Computed values

compound & space group & theory & result & lab value \\
\hline
beta-trilithium nitride & P6$_3$/mmc & hybrid DFT (HSE06) & theoretical band gap 2.3 eV & Li3N (hexagonal alpha-Li3N, P6/mmm): band gap 2.18 eV (single crystal, optical measurement) \\
silver copper gallium selenide (AgCuGa$_2$Se$_4$) & I-4 & a calculation of effective masses (r2SCAN on HSE06's structure, without spin-orbit coupling) & hole mass in the lightest direction 0.48 mₑ; hole mass in the heaviest direction 0.97 mₑ; holes' distance to the next band at their edge 0.17 eV; electrons' least distance to the next band, among the states near their edge 1.84 eV; holes' least distance to the next band, among the states near their edge 0.09 eV; mean mass of the heavier carrier in r2SCAN 0.73 mₑ & - \\
lead(II) carbonate & R-3c & hybrid DFT (HSE06) & theoretical band gap 4.5 eV & PbCO3 (Pnma): band gap 4.4 eV \\
hafnium beryllium nitride (Hf$_3$BeN) & Cmcm & DFT (r2SCAN) & magnetic moment 0.0 μB per atom & - \\
Sr2SiSe4 & P21/c & HSEsol & formation energy -1.5 eV per atom & - \\
zinc-blende InP & F-43m & PBE+D3 & electron effective mass 0.05 electron masses & electron mass 0.08 m_e (300 K) \\
Li2MgSbH & R3m & DFT (r2SCAN) & magnetic moment 0.0 μB per atom & - \\
Al2O3: α-Al2O3 with 1 C and 2 H added, structure 6465e3 & - & PBEsol & energy from the start -6.99 eV & - \\